formula, symmetry, case, method, remark, result, experimental value
Ag-Au-Bi compound AgAuBi, P4/nmm, -, DFT (r2SCAN), -, bare Drude plasma energy 6.75 eV; lowest principal unscreened plasma frequency 6.20 eV; lowest bulk plasmon energy 10.67 eV; negative of the ratio of the real to the imaginary part of the permittivity at 633 nm 1.3; α_s (opaque sample) 23 %; visible light transmittance of a 10 nm film 23 %, -
barium magnesium iridium oxide Ba2MgIrO6, Fm-3m, -, DFT (r2SCAN), -, density 7.39 g/cm³; energy relative to competing phases -65 meV atom⁻¹; cohesive energy 5.31 eV per atom, -
barium copper oxide Ba2CuO3, Immm, +0.75% biaxial strain parallel to (001), DFT (r2SCAN), -, lowest zone-center optical phonon frequency (negative if imaginary) 88.00 cm⁻¹, -
Cs2RbUF8, I-4m2, -, hybrid DFT (HSE06), -, theoretical energy band gap 3.39 eV, -
bismuth tin sulfide Bi2Sn2S5, P-3m1, -, r2SCAN+rVV10 shifted to the HSE06 gap, -, "n_o(589 nm) 4.80; n (E ∥ c, λ = 589 nm) 4.28", -
palladium tin sulfide PdSnS, Pca21, -, DFT (r2SCAN), -, bulk modulus 104 GPa, -
AgMgAsO4, I-4, "Sr on Ag's site, in equilibrium with the phases into which the crystal would decompose", r2SCAN with HSE06 band edges, further charges may be stable, "defect formation energy ΔH_D,q (q = +1, E_F = E_V) -0.57 eV", -
Sc-Al compound Sc3Al, P63/mmc, -, DFT (r2SCAN), -, spectral width of the indefinite-permittivity range 0.00 eV; average interband ε₂ between 800 and 2500 nm 29, -
FeGe2F6, C2/c, -, r2SCAN+U+rVV10 shifted to the HSE06 gap, -, "refractive index in the long-wavelength limit 1.90; ε_∞ 3.59; n(589 nm) 2.13; zero-frequency electronic birefringence Δn(0) 0.428; birefringence at 589 nm 0.870; E_onset (direct absorption, α = 1/μm) 2.30 eV", -
Y4GeO8, Pnma, "Ge on the Y site (Ge_Y), on the 8d position, fractional coordinates 0.1, 0.01, 0.53", hybrid DFT (HSE06), -, (+1/−1) defect level above the top of the valence band 3.01 eV; (+1/−1) defect level below the bottom of the conduction band 2.00 eV, -
Y-Sc-In-Al compound YScInAl, P4mm, -, DFT (r2SCAN), -, V/N 22.8 Å3/atom, -
lanthanum magnesium sulfide La2MgS4, Pnma, -, r2SCAN+rVV10, -, E_above_hull 102 meV atom⁻¹; cohesive energy 5.42 eV per atom; density 3.64 g/cm³, -
uranium iridium carbide U2IrC2, I4/mmm, -, DFT-LDA, -, magnetization M 0.22 μB per atom, -
Ta2O5 (ditantalum pentoxide), Cm, "interstitial Li atom (Li_i), in the growth limit that most favours this defect", r2SCAN with HSE06 band edges, further charges may be stable, "defect formation energy ΔH_D,q (q = +1, E_F = E_V) -2.61 eV", -
Ba2ZnBi2(011) grown on KAuO2(011), -, -, r2SCAN+rVV10 with HSE06 band edges, -, valence band offset E_v(film) − E_v(substrate) 2.93 eV; conduction band offset E_c(film) − E_c(substrate) 0.0585 eV, -
ordered Sc0.5Al0.5N, P4/mmm, at a pressure of 6 GPa, sX-LDA, -, theoretical E_g^dir 1.526 eV, -
SrNpO2(SeO3)2, P-1, -, r2SCAN+U, -, minimum Se–O interatomic distance 1.67 Å; minimum Np–O interatomic distance 1.76 Å; minimum Sr–O interatomic distance 2.45 Å, -
Zr8C5N3, R-3m, "(0001) surface, ending in CN (out of CN3) over 4 Zr", DFT (r2SCAN), -, electron work function 5.18 eV, -
Cs2RbFe(CN)6, P21/c, "(010)-oriented surface, top layer N (out of CN2), then CN (out of CN2), C, Cs, N, C, RbFe, C, N, Cs, C, CN2, CN2 and C", DFT (r2SCAN), -, local moment on the iron atoms nearest the surface 0.87 μ_B, -
51R-carborundum, R3m, temp. 600 K, DFT (r2SCAN), -, cubic anharmonic force as a percentage of the harmonic force at classical thermal displacements 14; percentage contribution of four-phonon processes to the scattering of heat-carrying phonons 4; percentage contribution of tunneling to thermal conductivity 2, -
calcium cadmium arsenide Ca2CdAs2, Pnma, -, hybrid DFT (HSE06), -, theoretical direct band gap 1.44 eV; density 4.41 g/cm³; energy relative to competing phases -44 meV atom⁻¹, Ca2CdAs2 (Cmc21): band gap 1.0 eV (UV/vis absorption)
Y-Pt compound YPt5, P6/mmm, -, DFT (r2SCAN), -, ε_2^inter(3 eV) 12; ε_2^inter(5 eV) 7.2, -
CrO(PO4), P-1, -, r2SCAN+U, -, elastic stiffness C24 6.3 GPa; elastic stiffness C25 6.3 GPa; elastic stiffness C26 -2.1 GPa; elastic stiffness C34 4.4 GPa; elastic stiffness C35 33.2 GPa; elastic stiffness C36 6.5 GPa, -
SrAgIn2, Cmcm, -, DFT (r2SCAN), -, principal EFG component V_zz at the In site 6.94 ×10²¹ V/m²; EFG asymmetry parameter η at the In site 0.86; unsigned quadrupole coupling constant (QCC) of In 130 MHz; highest zero-field quadrupole resonance frequency of the In nuclei 20.2 MHz, -